Computed values

Compound, Symmetry, System, expt., Method, Cell volume per atom [A^3/atom]
Ba2SrB2O6, "R-3m, no. 166", -, -, GGA-PBEsol, 14.7
HoVO4, I41/amd, -, volume 12.98 Å³/atom (diffraction), HSEsol, 12.8
M'-YTaO4, P2/c, -, volume 12.22 Å³/atom (diffraction), r²SCAN, 12.3
potassium zinc selenide K2ZnSe2, "Ibam, no. 72", -, -, AM05, 29.6
Ga2Te5 (digallium pentatelluride), "I4/m, no. 87", -, -, GGA-PBEsol, 29.9
ordered Sc1.5In0.5N, "P63/mmc, no. 194", -, -, HSE, 15.1
thallium cadmium rhodium chloride TlCdRhCl6, "P312, no. 149", -0.5% biaxial strain in the (10-10) plane, -, PET-OMAD-S (machine-learned potential), 27.3
calcium aluminum tantalum sulfide CaAl2TaS6, "P21, no. 4", -, -, r²SCAN, 23.8
cesium nickel uranium sulfide CsNiUS3, "Cmcm, no. 63", -, -, r2SCAN+rVV10, 25.1
Mg5(AsO4)3F, P63/m, -, -, r²SCAN, 11.3
Mo2Ta2S3Te5, "P3m1, no. 156", -, -, vdW-DF2, 26.6
Ta-Rh compound TaRh5, "P-62m, no. 189", -, -, N12, 14.2
Mg4Pd3In, P4/mmm, -, -, r²SCAN, 17.1
Ta-Nb-W compound Ta2NbW5, "Fmmm, no. 69", -, -, GGA-PBEsol, 16.3
Ba2AlNbS6, R-3m, -, -, r²SCAN, 23.1
zirconium zinc carbide Zr2ZnC, "Cmcm, no. 63", -, -, r²SCAN, 16.4
V-W-Mn compound V4WMn3, "P4/mmm, no. 123", -, -, r²SCAN, 13.6
Zr-Mo compound ZrMo, "P4/nmm, no. 129", -, -, EAM (force field), 18.8
K2B6H6 (potassium hexahydro-closo-hexaborate), "Fm-3m, no. 225", -, volume 12.33 Å³/atom (diffraction), r²SCAN, 12.1
Cd2Hg4TeS3Se2, "P1, no. 1", -, -, Stillinger-Weber (force field), 27.3
Rh, I4/mmm, -, Rh (Fm-3m): volume 13.75 Å³/atom (diffraction), r²SCAN, 14.1
La-Cu compound La3Cu4, "Cmcm, no. 63", -, -, r²SCAN, 21.9
titanium niobium telluride Ti5NbTe2, "P-4m2, no. 115", -, -, r2SCAN+rVV10, 17.4
ordered MgS0.5Se0.5, "I-42d, no. 122", -2% biaxial strain in the (001) plane, -, PET-OMAD-S+D3(BJ) (machine-learned potential), 23.2